Calculated properties

Calculations on Br1 C7 F4 N1 (Pna2₁, #33) with r²SCAN+rVV10 yield a modulus of the bromine nuclear quadrupole coupling e²Qq/h of 637 MHz and a frequency of the uppermost Br NQR line of 320 MHz.

With r²SCAN, we obtain for ordered Nb₀.₇₅Ta₀.₂₅Mo (P4/mmm, #123) an electron-phonon resistivity at 300 K of 4.9 μΩ-cm.

Calculations on a-Sc₀.₇Sn₀.₃O₁.₆₅ in contact with 4H-SiC with dielectric-dependent PBE0 (remark: a learned potential made the glass) yield a calculated Eg,ins of 4.63 eV.

With r²SCAN + SOC, we obtain for B20 rhodium germanide (P2₁3, #198) (remark: The undoped crystal's own electrons and holes change the coefficient by 10 μV/K or more up to 10²¹ per cm³ at 300 K, up to 10²¹ at 600 K and up to 10²¹ at 900 K, and the second set's often at heavier doping and lower temperature too. Those values hang on the overlap, and on giving electrons and holes the same relaxation time. HSE06 gives these bands no gap) a S (undoped, τ ∝ 1/DOS, 300 K) of -16 μV/K, a S (undoped, τ ∝ 1/DOS, 600 K) of -29 μV/K and a S (undoped, τ ∝ 1/DOS, 900 K) of -36 μV/K.

With r²SCAN+U+rVV10, we obtain for Br6 Pb2 V1 (R3̄, #148) a conduction-band effective mass of 0.48 m₀.

With HSE06, we obtain for 2H beta-copper(I) thiocyanate a calculated band gap of 3.20 eV. When it is measured, the band gap is 3.6 eV.

Calculations on Ag2 Be1 Se4 Sn1 (I4̄, #82) with MACE-MPA-0 (machine-learned potential) yield a bulk modulus of 48 GPa.

With HSE06, we obtain for F3 O1 Ru1 (P2₁2₁2₁, #19) a calculated direct band gap of 2.40 eV.

Calculations on YMg5Ag6 (P2/m) with r²SCAN yield an interband contribution to ε2 at 0.5 eV of 107, an interband contribution to ε2 at 0.75 eV of 71, an interband contribution to ε2 at 1 eV of 48, an interband contribution to ε2 at 1.25 eV of 36, an interband contribution to ε2 at 1.5 eV of 25 and an interband contribution to ε2 at 2 eV of 15.

Calculations on Ag3 Au1 Ca4 (P4/mmm, #123) with r²SCAN yield an interband contribution to ε2 at 3 eV of 4.2 and an interband contribution to ε2 at 5 eV of 3.2.

With r²SCAN+rVV10 and r²SCAN, we obtain for Hf1 Se6 Zr2 (P3̄m1, #164) a strongest IR peak position of 117 cm^-1, an intensity of the strongest IR band of 3051 km/mol, a sum of IR intensities of 4677 km/mol and a highest longitudinal-optic (LO) polar mode frequency of 266 cm^-1.

Calculations on Sb on Te's site in wurtzite CdTe (P63mc) with r²SCAN+rVV10 with HSE06 band edges (remark: further charges may be stable) yield a (−/0) charge transition level above the VBM of 0.48 eV and a (−/0) charge transition level below the CBM of 1.14 eV. In the lab, CdTe (F-43m) shows a defect level above the valence band of 0.29 eV (single crystal, for Sb, acceptor, Te site, Hall effect and PL) and a defect level above the valence band of 103 meV, or 0.103 eV (single crystal, for Sb, acceptor, Te site, (0/-), temperature-dependent Hall).

Calculations on F4 H1 Li5 (R3̄m, #166) (under biaxial strain of +1% in the (0001) plane) with r²SCAN yield a strain energy of 0.827 meV/atom and an average in-plane normal stress (+ tensile, − compressive) of 1.628 GPa.

With r²SCAN, we obtain for Mo5 Sb4 (I4/m, #87) a density of states at the Fermi level with spin-orbit coupling of 0.56 per eV per atom.

Calculations on a carbon substitutional on oxygen in Hf3 N2 O3 (Cmcm, #63) (crystallographic site 4c, frac. coords. [0, 0.75, 0.25]) with r²SCAN with HSE06 band edges (remark: further charges may be stable) yield an emission FWHM at 300 K for electron capture in charge state +4 of 0.64 eV.

With HSE06, we obtain for Li3YAs2 (C2/m) a lattice parameter a of 7.296 Å, a b-axis lattice constant of 4.215 Å, a lattice constant c of 6.764 Å, a density ρ of 4.144 g/cm³, an avg. NN distance rNN of 2.618 Å and an average distance from Y to its 6 nearest neighbors of 2.969 Å.